When Be2CdMgSe4 (space group I-4) is calculated with DFT-PBEsol, the elastic constant C33 is 75.34 GPa, the elastic constant C44 is 38.07 GPa, the Poisson's ratio (Hill average) is 0.305, the longitudinal speed of sound in a polycrystal is 4.673 km/s, the transverse speed of sound in a polycrystal is 2.475 km/s and the elastic Debye temperature is 297.1 K. We ran DFT-r2SCAN on AuBaPbZn2 (space group I4mm) (cell parameters taken from BaAuZn2Ge) and found that its elastic constant C33 is 129.5 GPa, its elastic constant C44 is 27.96 GPa, its Poisson's ratio (Hill average) is 0.367, its longitudinal speed of sound in a polycrystal is 3.682 km/s, its transverse speed of sound in a polycrystal is 1.689 km/s and its elastic Debye temperature is 202.2 K. When SbSiTe2Ti2 (space group P-4m2) (cell parameters taken from Ti2SiAsTe2) is calculated with r2SCAN+D3(BJ), the elastic constant C33 is 62.73 GPa, the elastic constant C44 is 25.62 GPa and the Poisson's ratio (Hill average) is 0.251. When face-centered cubic elemental silver is calculated with HSEsol, the elastic constant C33 is 130 GPa, the elastic constant C44 is 51.8 GPa and the elastic constant C66 is 51.8 GPa. In the lab, it shows a C44 of 46.12 GPa (300 K, adiabatic).